Computed values

orthorhombic Mo₂N₂TiV (Imm2) by HSE06 hybrid DFT → density of states within about 0.2 eV of the Fermi energy 0.400 states/eV per atom
orthorhombic Ag₂O₃Si (P2₁2₁2₁), Ag self-interstitial by r2SCAN with HSE06 band edges → (0/+1) CTL above the VBM 1.93 eV, donor ionization energy (0/+1) 0.09 eV
L10 IrMn, temp. 300 K by r2SCAN meta-GGA → third- to second-order force ratio F3/F2 in percent at classical thermal displacements 13, percentage of the inverse lifetime of heat-carrying phonons due to four-phonon collisions 6, tunnelling contribution as a percentage of thermal conductivity 0.00
orthorhombic NbRu₂Ta₂W (Cmmm), uniaxial [001] strain of +1.5% by r2SCAN meta-GGA → lattice parameter a 4.438 Å, lattice constant b 13.50 Å, lattice parameter c 3.235 Å, mass density 14.41 g/cm^3, mean NN distance 2.745 Å, shortest Ru–X distance (X in the first shell) 2.744 Å
A15 IrV₃ by DFT (PBEsol) → V/N 13 A^3/atom [experimental value: volume 13.70 Å³/atom (diffraction)]
PbTiO₃/LaScO₃, (001) orientation, at the in-plane lattice constant of PrScO₃ by a dielectric-dependent hybrid + SOC → band offset VBM(PbTiO₃) − VBM(LaScO₃) 1.178 eV, calculated band gap Eg of PbTiO₃ 2.304 eV, calculated band gap Eg of LaScO₃ 6.182 eV
tetradymite (Bi₂STe₂) (R-3m), Pb dopant on a Bi site by HSE06 hybrid DFT → acceptor ionization energy (-1/0) 0.00 eV, (-1/0) CTL below the CBM 0.78 eV
trigonal C₃Nb₂Ta₄ (P31m) by TM → V/N 14 A^3/atom